Computed values

Calculations on tetragonal HgCu₈ (I4/mmm, #139) with SevenNet-l3i5 (machine-learned potential) yield a compression modulus of 128 GPa. With r²SCAN, we obtain for tetragonal Mg₃NiAu₄ (P4/mmm, #123) a compression modulus of 107 GPa. Calculations on monoclinic La₂ZnIn₃ (Cm, #8) with r²SCAN yield a compression modulus of 58 GPa. With r²SCAN, we obtain for orthorhombic lithium disilicate (Ccc2, #37) a compression modulus of 82 GPa. With SevenNet-l3i5+D3(BJ) (machine-learned potential), we obtain for orthorhombic RbKNaTiOF₅ (Imm2, #44) a compression modulus of 45 GPa. Calculations on tetragonal ordered Mg₀.₂₅Zn₀.₇₅Au (P4/mmm, #123) with r²SCAN yield a compression modulus of 122 GPa. Calculations on BaV3O8 (P21/m) with r²SCAN+U yield a compression modulus of 73 GPa. Calculations on cubic BaFeO3 (Pm-3m) with r²SCAN+U yield a compression modulus of 149 GPa. As measured, BaFeO3 (Pm-3m) has a bulk modulus of 120 GPa (powder X-ray diffraction in a diamond-anvil cell to 50 GPa). With MACE-MPA-0 (machine-learned potential), we obtain for trigonal Hg₄Mg₈Te₇SSe₄ (P3m1, #156) a compression modulus of 36 GPa. Calculations on monoclinic Ti₃Se₄Br₂ (C2/m, #12) with GGA-PBEsol yield a compression modulus of 28 GPa. Calculations on rhombohedral Ga₄Al₃As₇ (R3, #146) with PET-MAD-S 1.6 (machine-learned potential) yield a compression modulus of 67 GPa. Calculations on tetragonal Zr₄FeRh (I422, #97) with r²SCAN yield a compression modulus of 121 GPa. With r²SCAN+U, we obtain for rhombohedral MgNiCo₃O₈ (R3̄m, #166) a compression modulus of 111 GPa. Calculations on rhombohedral CaNdCo₂ (R3m, #160) with r²SCAN yield a compression modulus of 39 GPa. Calculations on hexagonal TiAuGa (P6₃/mmc, #194) with r²SCAN yield a compression modulus of 133 GPa. With r²SCAN+rVV10, we obtain for monoclinic GeSeS (P2₁/c, #14) a compression modulus of 18 GPa. With r²SCAN, we obtain for monoclinic Ta₅Nb₂W₅ (C2/m, #12) a compression modulus of 242 GPa. With r²SCAN, we obtain for HfMo15C8 (P1) a compression modulus of 298 GPa. Calculations on rhombohedral MoRu₄Co (R3, #146) with GGA-PBEsol yield a compression modulus of 321 GPa. With r²SCAN+U, we obtain for TlPbCuSiO4 (P21) a compression modulus of 23 GPa. Calculations on trigonal ordered TiTa₀.₅Nb₀.₅N₂ (P3m1, #156) with GGA-PBEsol yield a compression modulus of 229 GPa. With r²SCAN+U, we obtain for monoclinic Ba₂CoO₄ (P2₁/c, #14) a compression modulus of 65 GPa. With GGA-PBEsol, we obtain for triclinic CuClI (P1̄, #2) a compression modulus of 18 GPa. With GGA-PBEsol, we obtain for trigonal ordered ZnS₀.₅Se₀.₂₅Te₀.₂₅ (P3m1, #156) a compression modulus of 66 GPa. With r²SCAN, we obtain for monoclinic BaBOF₃ (P2₁/c, #14) a compression modulus of 54 GPa. With r²SCAN, we obtain for delta-FeAl₃Si₂ (Pbcn, #60) a compression modulus of 126 GPa. With r²SCAN, we obtain for orthorhombic K₂Bi(IO₃)₅ (Aem2, #39) a compression modulus of 32 GPa. Calculations on hcp yttrium (P6₃/mmc, #194) with LAK yield a compression modulus of 43 GPa. Measurements on it find a bulk modulus of 41.4 GPa (hexagonal, single crystal, 300 K, Reuss value from single-crystal elastic constants). With r²SCAN, we obtain for FePd6Bi (Fm-3m) a compression modulus of 163 GPa. Calculations on tetragonal YScNiRu (P4mm, #99) with r²SCAN yield a compression modulus of 116 GPa. Calculations on orthorhombic BeMoTe (Cmcm, #63) with r²SCAN yield a compression modulus of 48 GPa. With r²SCAN, we obtain for hexagonal Ta₂Co₁₂P₇ (P6̄, #174) a compression modulus of 247 GPa.